stannite ZnCu2GeSe4
functional: PBEsol
lowest q = 0 optical phonon frequency ν_opt (minus sign if imaginary): 59.40 cm⁻¹

Ni2C in I4/mcm, P = 8 GPa
functional: PBEsol
lowest q = 0 optical phonon frequency ν_opt (minus sign if imaginary): -114.2 cm⁻¹

ZnCu2I4 in P-42m
functional: PBEsol
lowest q = 0 optical phonon frequency ν_opt (minus sign if imaginary): 50.69 cm⁻¹
average ε∞: 5.910
n_avg (long-wavelength limit, mean over directions): 2.431

Zr3Pt4As4 in I-42m
functional: PBEsol
lowest q = 0 optical phonon frequency ν_opt (minus sign if imaginary): 81.47 cm⁻¹

AuLaSrSTe2 in Cmcm, +1.6% (001) biaxial strain
functional: PBEsol
lowest q = 0 optical phonon frequency ν_opt (minus sign if imaginary): 19.36 cm⁻¹

CuTaHf2 in P4/mmm
functional: optPBE-vdW
lowest q = 0 optical phonon frequency ν_opt (minus sign if imaginary): 84.16 cm⁻¹

GaCd3Sr in I4mm
functional: MACE-MPA-0 (machine-learned potential)
lowest q = 0 optical phonon frequency ν_opt (minus sign if imaginary): 53.43 cm⁻¹

Pb3MgSnTe5 in R3m
functional: r²SCAN
lowest q = 0 optical phonon frequency ν_opt (minus sign if imaginary): 30.56 cm⁻¹

TaNbGe in Fmmm
functional: PBEsol
lowest q = 0 optical phonon frequency ν_opt (minus sign if imaginary): 86.46 cm⁻¹

Ag3AsS4 in I-42m
functional: HSE06
lowest q = 0 optical phonon frequency ν_opt (minus sign if imaginary): 20.18 cm⁻¹

Cu4PdSb in F-43m, +3.38% [001]/[110] shear strain
functional: PBEsol
lowest q = 0 optical phonon frequency ν_opt (minus sign if imaginary): 25.74 cm⁻¹

ZrCl3Br in Pmn21
functional: r²SCAN+D3(BJ)
lowest q = 0 optical phonon frequency ν_opt (minus sign if imaginary): 32.70 cm⁻¹

Cu3As in Pm-3m
functional: PBEsol
lowest q = 0 optical phonon frequency ν_opt (minus sign if imaginary): -108.1 cm⁻¹

In2Al3PAs4 in I-4m2, +1.2% shear strain between [001] and [100]
functional: PBEsol
lowest q = 0 optical phonon frequency ν_opt (minus sign if imaginary): 46.62 cm⁻¹

Cu2Rh3Ba in P6/mmm
functional: PBEsol
lowest q = 0 optical phonon frequency ν_opt (minus sign if imaginary): 69.27 cm⁻¹

Pb2Zn2Se3Te in R3m, on the lattice of Cd2Zn2Se3Te
functional: PBEsol
lowest q = 0 optical phonon frequency ν_opt (minus sign if imaginary): -43.57 cm⁻¹

MgB2SiN4 in I-42m
functional: r²SCAN
lowest q = 0 optical phonon frequency ν_opt (minus sign if imaginary): 387.6 cm⁻¹
average ε∞: 4.601
n_avg (long-wavelength limit, mean over directions): 2.145
birefringence (ne − no): 0.024

Bi3GaSe3Te3 in Pm
functional: rVV10
lowest q = 0 optical phonon frequency ν_opt (minus sign if imaginary): -61.50 cm⁻¹

Pt5Pd in C2/m
functional: PET-MAD-S 1.6 (machine-learned potential)
lowest q = 0 optical phonon frequency ν_opt (minus sign if imaginary): 60.41 cm⁻¹

CuNiZrSi2 in I-4m2, -2.4% strain applied along the [100] axis
functional: SevenNet-l3i5 (machine-learned potential)
lowest q = 0 optical phonon frequency ν_opt (minus sign if imaginary): 138.2 cm⁻¹

MgScGa2 in P4/mmm
functional: r²SCAN
lowest q = 0 optical phonon frequency ν_opt (minus sign if imaginary): 111.7 cm⁻¹

ReO3-type WO3, +2.4% (111) biaxial strain
functional: PBEsol
lowest q = 0 optical phonon frequency ν_opt (minus sign if imaginary): -298.7 cm⁻¹

Pt3GeSi2 in Cm
functional: PBEsol
remark: doubtful: it relaxed to a cell whose proportions differ from the given one's by over 8%
lowest q = 0 optical phonon frequency ν_opt (minus sign if imaginary): 65.73 cm⁻¹

ICl in Cmcm
functional: PBEsol+D3(BJ)
remark: doubtful: it relaxed to a cell whose proportions differ from the given one's by over 8%
lowest q = 0 optical phonon frequency ν_opt (minus sign if imaginary): 58.06 cm⁻¹

Al2BaSe2Te2 in Cccm, -1% strain applied along the [100] axis
functional: PBEsol
lowest q = 0 optical phonon frequency ν_opt (minus sign if imaginary): 25.81 cm⁻¹
average ε∞: 6.378
n_avg (long-wavelength limit, mean over directions): 2.525

Cu2MgCa3 in P4/mmm, -0.5% (100) biaxial strain
functional: HSE06
lowest q = 0 optical phonon frequency ν_opt (minus sign if imaginary): 67.33 cm⁻¹

VTa4N5 in P-6m2
functional: SevenNet-l3i5 (machine-learned potential)
lowest q = 0 optical phonon frequency ν_opt (minus sign if imaginary): 50.30 cm⁻¹

α-NSe, P = 1 GPa
functional: r²SCAN+D3(BJ)
lowest q = 0 optical phonon frequency ν_opt (minus sign if imaginary): 39.35 cm⁻¹

15R-SiC in R3m, P = 20 GPa
functional: PBEsol
lowest q = 0 optical phonon frequency ν_opt (minus sign if imaginary): 160.8 cm⁻¹
average ε∞: 7.016
n_avg (long-wavelength limit, mean over directions): 2.649
birefringence (ne − no): 0.055
expt.: SiC (15-layer polytype, R3m): size of the birefringence 0.0474 (doped, at 584 nm, interference fringes in a prism); SiC (15R, R3m) at ambient pressure: electronic permittivity 6.52 (in the basal plane, 300 K), refractive index 2.69 (at 589.5 nm, along c, 300 K)

HfZnSc2O6 in R3
functional: MACE-MPA-0+D3(BJ) (machine-learned potential)
lowest q = 0 optical phonon frequency ν_opt (minus sign if imaginary): 116.4 cm⁻¹

Sn3TeSe8 in R-3m, +2.25% [11-20]/[0001] shear strain
functional: r²SCAN+D3(BJ)
lowest q = 0 optical phonon frequency ν_opt (minus sign if imaginary): 55.70 cm⁻¹

Cd3PbS4 in Cm, (100) plane strained biaxially by +3%, remaining dimensions unchanged
functional: HSE06
lowest q = 0 optical phonon frequency ν_opt (minus sign if imaginary): 32.67 cm⁻¹